W2MoSe6 (P-6m2) by r2SCAN+rVV10 -> calculated minimum direct band gap 1.36 eV, calculated band gap in the presence of spin-orbit coupling 1.05 eV
SrSiTeO6 (P-6c2, No. 188) by mBEEF -> cell volume per atom 12.9 Å³/atom
CuIn<sub>3</sub>Sc<sub>8</sub> (#186) by r²SCAN -> density of electronic states at ε<sub>F</sub> 0.74 per eV per atom
Ru<sub>3</sub>Zn (#187) by HISS -> N(E) within ~0.2 eV of E<sub>F</sub> 0.379 states/eV per atom, Fermi-surface average of v<sub>F</sub> 7.343 10⁵ m/s
Na<sub>3</sub>O<sub>8</sub>PtSc<sub>3</sub> (#166) by r²SCAN -> CBM effective mass 0.94 mₑ
Fe<sub>4</sub>Pt<sub>5</sub> (#139) by MACE-MPA-0 (machine-learned potential) -> lowest optical phonon frequency at Γ (imaginary shown as negative) 66.80 cm^-1
AuPaRu<sub>2</sub> (#123) by r²SCAN -> unscreened free-carrier plasma energy ħω_p 5.51 eV, lowest unscreened intraband plasma energy over electric-field directions 4.85 eV, lowest volume plasmon energy E<sub>p</sub> 14.11 eV, solar absorptance of an opaque sample 43 %, light transmittance τ<sub>v</sub> of a 10 nm layer 22 %, spectral width of the indefinite-permittivity range 0.00 eV
NbWO5 (C2/c), (10-2) surface by r²SCAN -> work function Φ 5.17 eV
BaIrP (110) surface (#198), outermost layer Ba, subsurface BaIrP by r²SCAN -> work function Φ 1.86 eV
ordered Hg<sub>0.25</sub>Zn<sub>0.75</sub>Te (#31) by r2SCAN+rVV10 -> Pugh's ductility index (B/G) 2.34, longitudinal sound velocity v<sub>L</sub> 3.50 km/s, transverse sound velocity 1.83 km/s, Debye-averaged speed of sound 2.04 km/s, Debye temp. 197 K, κ<sub>min</sub> 0.42 W/mK
VSbO5 (P4/nmm) by PBEsol+U+D3(BJ)-ATM (remark: doubtful: it relaxed to a cell whose proportions differ from the given one's by over 8%) -> CBM effective mass 1.34 mₑ
BAs(110)/Ba interface by r²SCAN -> specific interfacial energy -1.11 J/m^2
Ba<sub>4</sub>Hf<sub>3</sub>O<sub>10</sub> (#139), interstitial Hf, at the chemical potential limit most favorable to the defect by r2SCAN with HSE06 band edges -> charge-state +4 formation energy (E<sub>F</sub> at the VB maximum) -9.25 eV
CuPS<sub>3</sub> (#136), 8 GPa by HSE -> calculated E<sub>g</sub>^dir 2.251 eV [observed: CuPS3 (P42/mnm) at ambient pressure: band gap = 2.2 eV (298 K, UV-vis diffuse reflectance)]
BaCuLaO<sub>3</sub> (100) surface (#63), outermost layer BaCuLaO3, subsurface BaCuLaO3 by r²SCAN -> change in distance of the outermost Ba atoms from the slab midplane on relaxation 0.21 Å, change in distance of the outermost La atoms from the slab midplane on relaxation -0.23 Å, change in distance of the outermost Cu atoms from the slab midplane on relaxation -0.08 Å
YInI4 (C2/m) by HSE -> calculated energy band gap of an isolated layer 2.05 eV